{"compound": "FrAs4O6Cl", "space_group": "No. 191", "system": "at a temperature of 300 K", "method": "r²SCAN+rVV10", "median speed (heat carriers along the worst direction) [km/s]": 2.2, "median lifetime (heat carriers along the worst direction) [ps]": 15}
{"compound": "Mo4Ru5Al", "space_group": "P4/mmm", "method": "vdW-DF-cx", "computed band gap [eV]": 0.00}
{"compound": "monoclinic MoGd2O6", "method": "HSE06, on the structure from r²SCAN, of the electrons alone, at long wavelengths", "birefringence": 0.072, "refractive index": 2.052}
{"compound": "HfZnO3", "space_group": "No. 161", "system": "+1.5% [1-100] uniaxial strain", "method": "r2SCAN", "energy relative to the unstrained cell [meV/atom]": 1.807, "uniaxial stress, positive in tension [GPa]": 3.344}
{"compound": "Zn2BiTlCl8", "space_group": "No. 148", "method": "r²SCAN+rVV10", "electrons per atom (filled shells, Zn 3d)": 10, "band centre from the valence band top (filled shells, Zn 3d) [eV]": -5.31, "electrons per atom (filled shells, Cl 3p)": 5.6, "band centre from the valence band top (filled shells, Cl 3p) [eV]": -1.84}
{"compound": "GaPO4", "space_group": "R-3", "method": "r2SCAN", "mean electron effective mass [m_e]": 0.66}
{"compound": "Ga3ZnTi3Ge2", "space_group": "No. 189", "method": "HSE12", "density of states within about 0.2 eV of the Fermi level [states/eV per atom]": 0.312}
{"compound": "Al4P3As", "space_group": "R3m", "method": "r²SCAN+D3(BJ)", "mean electron effective mass [m_e]": 0.32}
{"compound": "TiCrCo", "space_group": "Imma", "method": "r2SCAN", "mean spins with what they induce (Cr) [μB]": 1.04, "mean spins with what they induce (Co) [μB]": 0.49}
{"compound": "α-ZrNI", "space_group": "Pmmn", "method": "HSE06", "computed band gap [eV]": 2.19}
{"compound": "TaAs2", "space_group": "No. 12", "method": "HSE06 + SOC", "undoped carriers of each sign (300 K) [per cm³]": 2.8e+19, "undoped carriers of each sign (600 K) [per cm³]": 6.9e+19, "undoped carriers of each sign (900 K) [per cm³]": 1.2e+20}
{"compound": "LaAl3O6", "space_group": "C2/c", "system": "(110) surface, ending in 2 O over Al", "method": "r2SCAN", "surface energy [J/m2]": 1.16}
{"compound": "Sn2NaRbSb2", "space_group": "No. 156", "system": "temperature: 600, bands: hse06, carriers: electrons, doping: 19", "method": "strained cells' stresses (r²SCAN+rVV10)", "longitudinal modulus, as AMSET was given it [GPa]": 47}
{"compound": "GdIr2", "space_group": "Fd-3m", "method": "rVV10", "volume [Å³/atom]": 18.9, "experimental value": "volume 17.93 Å³/atom (diffraction)"}
{"compound": "Pu3NaCs4O12", "space_group": "No. 229", "method": "r2SCAN", "energy above hull [meV/atom]": 2, "cohesive energy [eV/atom]": 4.82, "density [g/cm³]": 7.13, "formation energy with spin-orbit coupling [eV/atom]": -2.512}
{"compound": "Fe8VY3", "space_group": "No. 160", "method": "r²SCAN + SOC", "spin magnetisation [T]": 0.85}